{"compound": "Ag2La2O2TeSe", "space_group": "P4mm", "method": "DFT (r2SCAN)", "largest phonon frequency in the Brillouin zone [1/cm]": 511, "highest long-wavelength LO phonon frequency ωLO [1/cm]": 510, "DOS-weighted average phonon frequency ωav [1/cm]": 166, "Debye temperature from the first moment of the phonon density of states [K]": 318, "largest phonon band gap [1/cm]": 47, "zero-point energy [meV per atom]": 30.9}
{"compound": "MnSr2Ge2O7 melilite", "method": "r2SCAN+U", "largest phonon frequency in the Brillouin zone [1/cm]": 865, "highest long-wavelength LO phonon frequency ωLO [1/cm]": 865, "DOS-weighted average phonon frequency ωav [1/cm]": 337, "Debye temperature from the first moment of the phonon density of states [K]": 646, "largest phonon band gap [1/cm]": 164, "zero-point energy [meV per atom]": 62.6}
{"compound": "GdBa2Cl7", "space_group": "P2_1/c", "method": "r2SCAN+rVV10", "largest phonon frequency in the Brillouin zone [1/cm]": 263, "highest long-wavelength LO phonon frequency ωLO [1/cm]": 263, "DOS-weighted average phonon frequency ωav [1/cm]": 138, "Debye temperature from the first moment of the phonon density of states [K]": 266, "largest phonon band gap [1/cm]": 0, "zero-point energy [meV per atom]": 25.7}
{"compound": "BaPd2As2", "space_group": "I4/mmm", "method": "DFT (r2SCAN)", "largest phonon frequency in the Brillouin zone [1/cm]": 207, "DOS-weighted average phonon frequency ωav [1/cm]": 121, "Debye temperature from the first moment of the phonon density of states [K]": 232, "largest phonon band gap [1/cm]": 0, "zero-point energy [meV per atom]": 22.5, "heat capacity per unit mass at constant volume and 298 K [J g⁻¹ K⁻¹]": 0.242, "measured": "BaPd2As2 (ThCr2Si2-type tetragonal, I4/mmm): Debye temperature 137 K (single crystal, calorimetric, specific heat)"}
{"compound": "thallous formate (TlHCO2)", "space_group": "Pnna", "method": "DFT (r2SCAN)", "largest phonon frequency in the Brillouin zone [1/cm]": 2932, "highest long-wavelength LO phonon frequency ωLO [1/cm]": 2932, "DOS-weighted average phonon frequency ωav [1/cm]": 671, "Debye temperature from the first moment of the phonon density of states [K]": 1287, "largest phonon band gap [1/cm]": 1299, "zero-point energy [meV per atom]": 124.7}
{"compound": "Li2Na2B2O5", "space_group": "Cmcm", "method": "DFT (r2SCAN)", "largest phonon frequency in the Brillouin zone [1/cm]": 1509, "highest long-wavelength LO phonon frequency ωLO [1/cm]": 1508, "DOS-weighted average phonon frequency ωav [1/cm]": 502, "Debye temperature from the first moment of the phonon density of states [K]": 962, "largest phonon band gap [1/cm]": 152, "zero-point energy [meV per atom]": 93.3}
{"compound": "manganese metagermanate ilmenite", "method": "r2SCAN+U", "largest phonon frequency in the Brillouin zone [1/cm]": 707, "DOS-weighted average phonon frequency ωav [1/cm]": 380, "Debye temperature from the first moment of the phonon density of states [K]": 729, "largest phonon band gap [1/cm]": 9, "zero-point energy [meV per atom]": 70.7, "heat capacity per unit mass at constant volume and 298 K [J g⁻¹ K⁻¹]": 0.529, "measured": "MnGeO3 (orthopyroxene (enstatite type), Pbca): Debye temperature 230 K (calorimetric, from heat capacity between 15.6 and 29 K)"}
{"compound": "Fe3TeO8", "space_group": "P2", "method": "r2SCAN+U", "remark": "may be too low, without LO-TO splitting", "largest phonon frequency in the Brillouin zone [1/cm]": 746}
{"compound": "NiMg7Si4O16", "space_group": "P-1", "method": "r2SCAN+U", "largest phonon frequency in the Brillouin zone [1/cm]": 1064, "highest long-wavelength LO phonon frequency ωLO [1/cm]": 1064, "DOS-weighted average phonon frequency ωav [1/cm]": 464, "Debye temperature from the first moment of the phonon density of states [K]": 891, "largest phonon band gap [1/cm]": 186, "zero-point energy [meV per atom]": 86.3}
{"compound": "WZn2CaN4", "space_group": "Pmn2_1", "method": "DFT (r2SCAN)", "largest phonon frequency in the Brillouin zone [1/cm]": 914, "highest long-wavelength LO phonon frequency ωLO [1/cm]": 914, "DOS-weighted average phonon frequency ωav [1/cm]": 359, "Debye temperature from the first moment of the phonon density of states [K]": 689, "largest phonon band gap [1/cm]": 157, "zero-point energy [meV per atom]": 66.8}
{"compound": "SnIn2ZnP4", "space_group": "I-42m", "method": "DFT (r2SCAN)", "largest phonon frequency in the Brillouin zone [1/cm]": 354, "DOS-weighted average phonon frequency ωav [1/cm]": 212, "Debye temperature from the first moment of the phonon density of states [K]": 407, "largest phonon band gap [1/cm]": 106, "zero-point energy [meV per atom]": 39.4, "heat capacity per unit mass at constant volume and 298 K [J g⁻¹ K⁻¹]": 0.334}
{"compound": "O′3-type Co2Na3SbO6", "method": "r2SCAN+U", "largest phonon frequency in the Brillouin zone [1/cm]": 621, "highest long-wavelength LO phonon frequency ωLO [1/cm]": 621, "DOS-weighted average phonon frequency ωav [1/cm]": 322, "Debye temperature from the first moment of the phonon density of states [K]": 618, "largest phonon band gap [1/cm]": 0, "zero-point energy [meV per atom]": 59.9}